Calculated properties

monoclinic CaCu3O(PO4)3 [P21/m] | HSE06 hybrid DFT | computed band-gap energy 1.0 eV
non-crystalline Hf–La–Zr–O (18.9 at.% Hf, 13.5 at.% La, 3.2 at.% Zr and 64.4 at.% O) | r2SCAN+rVV10 (remark: a learned potential made the glass) | ρ 7.84 g/cm3
wurtzite zinc telluride, F substituting for Te, Δμ at the growth limit of lowest defect ΔHf | r2SCAN+rVV10 with HSE06 band edges | energy of defect formation with the Fermi level at the gap centre 2.03 eV
Ho3GaO6 [Cmc21] | r2SCAN meta-GGA | ΔEf -3.5 eV/atom
triclinic AgPd(BF4)F2 [P1] | r2SCAN meta-GGA | maximum e33 over all directions 0.33 C m⁻² | abs(dh) 8.2 pC/N | largest longitudinal piezoelectric voltage constant 484 mV m/N | largest squared thickness coupling factor 4.9 % | largest effective e31 of a substrate-clamped film 0.60 C m⁻² | maximum energy harvesting figure of merit 6.2 GPa
monoclinic tantalum chromium carbide (Ta2Cr2C3) [C2/m] | r2SCAN meta-GGA | Cr–C nearest-neighbor distance 1.98 Å | Ta–C nearest-neighbor distance 2.16 Å
C6H11F6N2P [P21/c], at 2 GPa | HSE06+D3(BJ) | volume 9 Å^3/atom; vs lab value: C6H11F6N2P (P21/c) at ambient pressure: volume 9.88 Å³/atom (173 K, diffraction)
Pm-3m RuAl(110) on I-42d AgInTe2(110) | r2SCAN+rVV10 with HSE06 band edges (remark: this method failed a lab check: a barrier's change between two metals on one substrate) | ΦBn 0.31 eV | ΦBp 0.48 eV
K2AcScSe4 [P2/m], on the lattice of K2AcYSe4 | DFT (PBEsol) (remark: without LO-TO splitting) | highest phonon wavenumber at q = 0 (without LO–TO splitting) 206 cm-1
trigonal potassium lithium uranium oxide (K2Li4UO6) [P-3m1] | r2SCAN meta-GGA | average electron effective mass 14.00 m0
Ti6RhCu [I4/mmm] | PET-MAD-S 1.6 (machine-learned potential) | bulk modulus B 119 GPa
cubic Si7C [P-43m] | r2SCAN meta-GGA | Vzz(C) 0.00 ×10²¹ V/m²
tetragonal strontium palladium tin phosphide (SrPd4SnP2) [P4/mmm] | r2SCAN meta-GGA | width of the energy range where the principal components of Re ε differ in sign 0.00 eV | average imaginary part of the interband relative permittivity (800–2500 nm) 25
rhombohedral francium iridium chloride (FrIrCl6) [R-3m] | r2SCAN+rVV10 | interband part of Im ε(ω) at a photon energy of 0.5 eV 3.3 | interband part of Im ε(ω) at a photon energy of 0.75 eV 1.9 | interband part of Im ε(ω) at a photon energy of 1 eV 2.6 | interband part of Im ε(ω) at a photon energy of 1.25 eV 3.7 | interband part of Im ε(ω) at a photon energy of 1.5 eV 3.0 | interband part of Im ε(ω) at a photon energy of 2 eV 0.79
rhombohedral rubidium bromate [R3m], electron transport | HSE06 + spin-orbit coupling | absolute Seebeck coefficient S(T = 300 K) at doping level N = 1e+18 cm⁻³ -464 μV/K | absolute Seebeck coefficient S(T = 300 K) at doping level N = 1e+19 cm⁻³ -270 μV/K | absolute Seebeck coefficient S(T = 300 K) at doping level N = 1e+20 cm⁻³ -112 μV/K | absolute Seebeck coefficient S(T = 300 K) at doping level N = 1e+21 cm⁻³ -46 μV/K
triclinic calcium chromium tungsten oxide (Ca2CrWO6) [P-1] | r2SCAN+U | shear modulus 76.6 GPa | elastic modulus 202 GPa | transverse contraction ratio 0.32 | mass density 5.98 g/cm3 | modulus of hydrostatic compression 182 GPa | Ranganathan–Ostoja-Starzewski anisotropy index 1.2
orthorhombic iron(II) disulfide, vacancy on the S sublattice, Δμ at the growth limit of lowest defect ΔHf | r2SCAN with HSE06 band edges | charge-state +1 formation energy (EF at the VB maximum) 2.10 eV | charge-state 0 formation energy (EF at the VB maximum) 2.87 eV | charge-state -1 formation energy (EF at the VB maximum) 4.11 eV | charge-state -2 formation energy (EF at the VB maximum) 5.62 eV
orthorhombic yttrium aluminum nitride (YAl2N3) [Cmc21] | r2SCAN meta-GGA (remark: signs depend on the cell's orientation) | clamped-ion electro-optic coefficient r33 0.56 pm/V | clamped-ion electro-optic coefficient r13 -0.44 pm/V | clamped-ion electro-optic coefficient r23 -0.39 pm/V | clamped-ion electro-optic coefficient r51 -0.45 pm/V | clamped-ion electro-optic coefficient r42 -0.39 pm/V
InSiO3 [P-31m] | DFT (PBEsol) | volume 14 Å^3/atom
orthorhombic ordered SnTe0.25S0.75 [Pmn21] | r2SCAN+rVV10 shifted to the HSE06 gap | computed offset of the absorption onset above the band gap 0.05 eV | photon energy at which the direct absorption coefficient reaches 10 μm⁻¹ 1.26 eV | direct contribution to the absorption coefficient at 589 nm 53 per μm | ideal solar cell efficiency η (thickness L = 0.5 μm, direct absorption) 23.8 %
ZrNiSi [Pnma] | MS-B86bl (remark: doubtful: the average over energy may be far from the value at the Fermi level itself, and can even change the other way) | N(E) within ~0.4 eV of EF 0.444 states/eV per atom
tetragonal Al4C2SeS [I-4] | r2SCAN meta-GGA | lattice thermal conductivity along the most conductive direction at room temperature (BTE, r2SCAN) 34.96 W/(m·K) | r2SCAN isotope effect P = (κ_pure − κ_nat)/κ_nat on the lattice thermal conductivity at room temperature 7.5 %
monoclinic In2HfSiO7 [Cm] | HISS | computed band-gap energy 5.4 eV
La2Ir2Ga3 [C2/m] | r2SCAN meta-GGA | width of the energy range where the principal components of Re ε differ in sign 0.00 eV | average imaginary part of the interband relative permittivity (800–2500 nm) 30